compound; space group; case; method; remark; result; measured
Ti8SiGeC4S2; Imm2, No. 44; at 16 GPa; vdW-DF3-opt2; -; density of states within about 0.4 eV of the Fermi level 0.328 states/eV per atom; -
Ba(AsF6)2; P1, No. 1; -; r2SCAN+rVV10; -; isochoric specific heat at 298 K 0.565 J/(g K); -
ordered Rb0.375K0.625H; R-3m, No. 166; -; r²SCAN; -; "highest phonon frequency 780 cm-1; highest longitudinal phonon frequency at gamma 780 cm-1; mean phonon frequency 334 cm-1; Debye temperature of the mean phonon frequency 641 K; widest phonon gap 298 cm-1; zero point energy 62.1 meV/atom"; -
Al5Se8; F-43m; (001) surface, 15.6 Å film; HSE06; -; calculated band gap 0.00 eV; -
a-Si31P2O67; -; -; r2SCAN with HSE06's shift; a learned potential made the glass; "calculated Tauc gap 7.615 eV; refractive index at 633 nm 1.467"; -
Ac2NCl3; Ibam, No. 72; -; r2SCAN+rVV10; -; "mean Bader basin volume (Ac) 24.6 Å³; mean Bader basin volume (N) 16.3 Å³; mean Bader basin volume (Cl) 30.9 Å³"; -
Ag2Ga2Te3S; C2, No. 5; -; HSE06 + spin-orbit coupling; -; "undoped Seebeck coefficient (best conducting, 900 K) -548 μV/K; undoped Seebeck coefficient (second, 900 K) -426 μV/K; undoped Seebeck coefficient (third, 900 K) -507 μV/K"; -
AgAu2Cu5; Cmmm, No. 65; -; vdW-DF-cx; -; calculated band gap 0.00 eV; -
Cs5As2Br12; R-3m, No. 166; -; r2SCAN+rVV10; -; resistivity times mean free path along worst axis 596 ×10⁻¹⁶ Ω m²; -
Zn3BiI3; Pm, No. 6; -; PBEsol; doubtful: the gap is so narrow that the bands may be inverted; hole mass (harmonic mean over directions) 0.080 m_e; -
SrY4Si3O13; P6_3, No. 173; -; HSE06; -; "electronic permittivity 3.26; refractive index 1.81; birefringence 0.015; reflectance below the gap 0.082; electronic polarisability 26.9 Å³ per formula unit"; -
CsYS2O8; P-3m1, No. 164; -; r2SCAN+D3(BJ)-ATM; doubtful; hole mass (harmonic mean over directions) 3.996 m_e; -
HgSe; R3m, No. 160; -; r²SCAN; -; bulk modulus 50 GPa; HgSe (zinc blende, F-43m): bulk modulus = 51.6 GPa (high-pressure elastic constant measurement)
Cd3O2Cl2; P2_1/c, No. 14; -; r²SCAN; -; bulk modulus 75 GPa; -
YZnGa2; Cmcm, No. 63; -; r²SCAN; -; states at the Fermi level 0.35 per eV per atom; -
orthorhombic LaScO3; Pnma; Mg on La's site; r2SCAN with HSE06 band edges; -; emission width at 300 K (electron capture at charge 0) 0.62 eV; -
Mg2CoRuSb2; Ibam; -; r²SCAN; -; "field gradient Vzz (Sb) -13.4 ×10²¹ V/m²; field gradient's asymmetry (Sb) 0.08; quadrupole coupling size (Sb) 176 MHz; highest NQR line (Sb) 52.7 MHz"; -
Zr2Ta3Fe; R-3m, No. 166; -; r²SCAN; -; magnetic moment 0.00 μB per atom; -
PdTe2; P-3m1, No. 164; P at the Te position (P_Te), 1 in 18; r²SCAN; -; density of states within about 0.4 eV of the Fermi level 0.420 states/eV per atom; -
Co4Rh5; I4/mmm, No. 139; -; r²SCAN; -; "permittivity at 633 nm (ε1) -20; permittivity at 633 nm (ε2) 28"; -
Li8TaNb7O24; R3, No. 146; electron transport; r2SCAN + spin-orbit coupling; -; "Seebeck coefficient at 300 K (doping 1e+18 per cm³) -722 μV/K; Seebeck coefficient at 300 K (doping 1e+19 per cm³) -524 μV/K; Seebeck coefficient at 300 K (doping 1e+20 per cm³) -330 μV/K; Seebeck coefficient at 300 K (doping 1e+21 per cm³) -158 μV/K"; -
Mn3AlC; Pm-3m, No. 221; -; r²SCAN; -; "mean phonon frequency (Mn) 204 cm-1; mean phonon frequency (Al) 236 cm-1; mean phonon frequency (C) 599 cm-1"; -
ZrTi2Ni; Cmcm, No. 63; -; r²SCAN; -; magnetic moment 0.00 μB per atom; -
AuAgSn2; P21/m; (001) surface, 7.0 Å film; PET-MAD-S 1.6 (machine-learned potential); -; surface energy 0.51 J/m²; -
YPtGa; Pnma, No. 62; -; r²SCAN; -; "colour CIELAB (L*) 74; colour CIELAB (a*) 3; colour CIELAB (b*) 6; colour CIELAB (C*) 7"; -
FrSmO2; R-3m; -; r²SCAN; -; distance to the next valence band 0.08 eV; -
Pt3Si; P2_1/m, No. 11; -; r²SCAN; -; "elastic constant (C11) 307 GPa; elastic constant (C12) 199 GPa; elastic constant (C13) 174 GPa; elastic constant (C22) 300 GPa; elastic constant (C23) 193 GPa; elastic constant (C33) 219 GPa"; -
ordered Cs0.5Rb1.5S; P-4m2, No. 115; -; WC; -; lowest optical phonon at the zone centre (negative if imaginary) 43.11 cm⁻¹; -
Ti2ZnGe3; Amm2, No. 38; -2% biaxial strain in the (100) plane; PBEsol; -; lowest optical phonon at the zone centre (negative if imaginary) 98.69 cm⁻¹; -
bilayer with WS2 on top of MoSe2; -; -; r2SCAN+rVV10 with HSE06 band edges; -; electron barrier from the lower sheet into the upper 0.0252 eV; -
RbCu2SnCl8; P-1, No. 2; -; r2SCAN+rVV10 shifted to the HSE06 gap; -; "calculated onset above band gap 0.06 eV; onset of direct absorption at 10 per μm 1.11 eV; direct absorption at 589 nm 0.97 per μm; efficiency of an ideal solar cell 0.5 μm thick by direct absorption 22.1 %"; -
MoOs3; Pm-3m; -; G0W0 from r2SCAN; -; "lifetime of electrons at 2 eV by G0W0 8.3 fs; inelastic mean free path of electrons at 2 eV by G0W0 6.1 nm; inelastic mean free path of electrons at 5 eV by G0W0 1.5 nm; lifetime of holes at 2 eV by G0W0 7.3 fs; inelastic mean free path of holes at 2 eV by G0W0 3.4 nm"; -